DFT results

AgCa<sub>2</sub>AtO<sub>6</sub> (#146) / r2SCAN / ρλ along the worst axis: 594 ×10⁻¹⁶ Ω m²
Bi<sub>2</sub>Y<sub>3</sub>As (#139) / r2SCAN+rVV10 / Y 4d projected DOS at the Fermi level (states/eV per Y atom): 0.14 / Bi 6s projected DOS at the Fermi level (states/eV per Bi atom): 0.001 / Bi 6p projected DOS at the Fermi level (states/eV per Bi atom): 0.10 / As 4s projected DOS at the Fermi level (states/eV per As atom): 0.00 / As 4p projected DOS at the Fermi level (states/eV per As atom): 0.047
Pt<sub>9</sub>Zr<sub>2</sub>Ge (#123) / r2SCAN / absorptive part of the interband relative permittivity at 0.5 eV: 15 / absorptive part of the interband relative permittivity at 0.75 eV: 17 / absorptive part of the interband relative permittivity at 1 eV: 24 / absorptive part of the interband relative permittivity at 1.25 eV: 41 / absorptive part of the interband relative permittivity at 1.5 eV: 35 / absorptive part of the interband relative permittivity at 2 eV: 33
SnV<sub>3</sub> (#63) / r2SCAN / bulk modulus B: 116 GPa
MnCrTi (#74) / r2SCAN / bulk modulus B: 140 GPa
K<sub>2</sub>CsAsS<sub>4</sub> (#121) / r2SCAN+rVV10 shifted to the HSE06 gap / photon energy at which the direct absorption coefficient reaches 1 μm⁻¹: 3.83 eV / calculated offset of the absorption onset above the band gap: 0.52 eV / photon energy at which the direct absorption coefficient reaches 10 μm⁻¹: 4.38 eV / direct absorption coefficient at 589 nm: 0.00 per μm / theoretical maximum power conversion efficiency of a 0.5 μm thick solar cell from direct absorption: 0.5 %
Sc2GaF9 (P-3m1), holes / r2SCAN + SOC / Seebeck coefficient (1e+18 cm⁻³ doping, 900 K): 898 μV K⁻¹ / Seebeck coefficient (1e+19 cm⁻³ doping, 900 K): 700 μV K⁻¹ / Seebeck coefficient (1e+20 cm⁻³ doping, 900 K): 502 μV K⁻¹ / Seebeck coefficient (1e+21 cm⁻³ doping, 900 K): 303 μV K⁻¹
Bi<sub>2</sub>Ba<sub>2</sub>O<sub>5</sub> (#14) / r2SCAN, an upper bound / stabilisation energy of the polar phase relative to the non-polar reference: 0.0 meV atom⁻¹ / polarisation reversal barrier: 0.0 meV atom⁻¹
BeCdSe<sub>2</sub> (#26), evaluated at temperature T = 600 K / r2SCAN / median MFP of heat-carrying phonons: 55 nm / median velocity of the phonons responsible for heat conduction: 2.0 km/s / median τ<sub>ph</sub> (heat carriers): 25 ps
chalcopyrite-type zinc silicon diphosphide / r2SCAN0 / rigidity modulus μ of the isotropic aggregate: 61.5 GPa / isotropic modulus of elasticity E: 152 GPa / ν<sub>iso</sub>: 0.239 / elastic constant C<sub>11</sub>: 155 GPa / elastic constant C<sub>12</sub>: 64.4 GPa / elastic constant C<sub>13</sub>: 71.3 GPa
CaV2O6 (C2/m), on the r2SCAN+D4 structure / r2SCAN / electronic contribution to the dielectric constant: 3.71
cinnabar (mercuric sulfide) (#154) / vdW-DF3-opt1 / bulk modulus B: 25 GPa [measured: bulk modulus 19.4 GPa (cinnabar, powder, compressibility data)]
K2S2 (P63/mmc) / r2SCAN + SOC / spin splitting of the valence band: 0.00 meV / VB spin-splitting coefficient α: 0.00 eV Å / CB spin splitting: 0.00 meV / conduction-band spin-splitting coefficient α: 0.00 eV Å
phenanthrene (C<sub>14</sub>H<sub>10</sub>), 2 GPa / rVV10 (remark: doubtful: the cell isn't fully relaxed; without LO-TO splitting) / maximum zone-center phonon frequency (no LO-TO splitting): 3156 cm^-1 [measured: C14H10 (P21) at ambient pressure: highest zone-centre phonon 3088 cm⁻¹ (295 K, Raman scattering)]
CdPSeO<sub>2</sub> (#12) / rVV10 / lowest optical phonon frequency at Γ (imaginary shown as negative): 24.91 cm^-1
AlGeS (#166), hole carriers / r2SCAN + SOC (remark: The undoped crystal's own electrons and holes change the coefficient by 10 μV/K or more up to 10¹⁸ per cm³ at 600 K and up to 10¹⁹ at 900 K, and the second set's often at heavier doping and lower temperature too. Those values hang on the gap, and on giving electrons and holes the same relaxation time. r2SCAN usually makes a gap too narrow. HSE06 gives these bands a gap of 0.78 eV) / maximum power factor per unit relaxation time (PF/τ) for Seebeck magnitudes ≥ 100 μV/K at 300 K: 4.1 ×10¹⁰ W/(m K² s) / maximum power factor per unit relaxation time (PF/τ) for Seebeck magnitudes ≥ 100 μV/K at 600 K: 13 ×10¹⁰ W/(m K² s)
WAl<sub>2</sub>O<sub>6</sub> (#162) / sX-LDA / calculated min. direct gap: 3.974 eV
Sr2PdAg3Sn4 (P-4m2) / r2SCAN / reflectivity (450 nm): 38 % / reflectivity (550 nm): 56 % / reflectivity (633 nm): 67 % / reflectivity (650 nm): 69 %
Zn<sub>3</sub>Pd<sub>2</sub>Mg (#191) / HISS / lowest optical phonon frequency at Γ (imaginary shown as negative): 34.45 cm^-1
Ni<sub>2</sub>ScSi<sub>3</sub> (#139) / r2SCAN / crystallographic density D<sub>x</sub>: 4.87 g/cm^3 / energy relative to competing phases: 12 meV atom⁻¹ / cohesive energy E<sub>c</sub>: 5.23 eV/atom / total DOS at the Fermi energy: 0.37 per eV per atom
IrNb<sub>2</sub>S<sub>6</sub> (#12) / r2SCAN+rVV10 / D(E<sub>F</sub>) with spin-orbit interaction: 0.27 per eV per atom / cohesive energy with SOC: 5.21 eV/atom
bismuth scandium oxide (BiScO<sub>3</sub>) (#15), tin replacing bismuth / DD-RSH-CAM / ε(1+/1-) − E<sub>v</sub>: 2.78 eV / E<sub>c</sub> − ε(1+/1-): 1.71 eV
GaNi<sub>3</sub>Ca<sub>2</sub> (#194) / r2SCAN / average Bader charge of Ca: 1.25 e / average Bader charge of Ni: -0.72 e / average Bader charge of Ga: -0.35 e
Ni(NO<sub>3</sub>)<sub>2</sub>·2H<sub>2</sub>O (#14) / r2SCAN+U+rVV10 / asymptotic Curie temperature: 3.4 K [measured: Ni(NO3)2(H2O)2 (phase not stated): Curie-Weiss temperature 2.5 K (magnetic susceptibility)]
CaBa<sub>2</sub>Te<sub>3</sub> (#164), tellurium monovacancy, Wyckoff 2d, x = 1/3, y = 2/3, z = 0.86 / HSE06 (remark: further charges may be stable) / ε(2+/1+) − E<sub>v</sub>: 1.22 eV / E<sub>c</sub> − ε(2+/1+): 0.96 eV / ε(1+/0) − E<sub>v</sub>: 2.09 eV / E<sub>c</sub> − ε(1+/0): 0.09 eV
Ga<sub>3</sub>Hg<sub>2</sub>Cu<sub>3</sub>Ge<sub>4</sub>Te<sub>16</sub> (#81) / r2SCAN / heat of formation: -0.18 eV/atom
PtCdGeO<sub>5</sub> (#15), oxygen monovacancy, Wyckoff position 8f (0.11, 0.21, 0.62) / r2SCAN with HSE06 band edges (remark: further charges may be stable) / zero-phonon line energy E<sub>ZPL</sub> for capture of a hole by the defect with charge -1: 1.61 eV / reorganization energy for hole capture by the q = -1 defect: 0.43 eV / avg. phonon energy (h⁺ capture at q = -1): 47 meV / Huang–Rhys factor (lower bound) for hole capture in the -1 charge state: 9.2 / classical activation energy for non-radiative capture of a hole by the defect with charge -1: 0.80 eV / emission peak energy for radiative hole capture in charge state -1: 1.17 eV
silicon oxide phosphate (Si<sub>5</sub>O(PO<sub>4</sub>)<sub>6</sub>) (#148), evaluated at temperature T = 600 K / r2SCAN / frequency ω at which the normalized cumulative κ<sub>L</sub> reaches 50%: 71 cm^-1 / frequency ω at which the normalized cumulative κ<sub>L</sub> reaches 90%: 327 cm^-1
AsSe<sub>2</sub> (#166) / rVV10 (remark: doubtful: it relaxed to a cell whose proportions differ from the given one's by over 8%) / volume per atom: 23.9 Å3/atom
Co<sub>4</sub>TeO<sub>8</sub> (#2) / r2SCAN+U / heat of formation: -1.15 eV/atom
(100) Nb<sub>4</sub>HfN<sub>5</sub> surface (#87), 14.1 Å thick film / HSE06 / calculated electronic band gap: 0.00 eV
beryllia (BeO) (#136), 10 GPa / HSE06+BSE / lowest direct exciton binding energy: 0.760 eV / BSE refractive index at 589 nm: 1.752 [measured: BeO (bromellite (wurtzite type), P63mc) at ambient pressure: refractive index 1.719 (at 589 nm); BeO (wurtzite, P63mc) at ambient pressure: exciton binding energy 175 meV]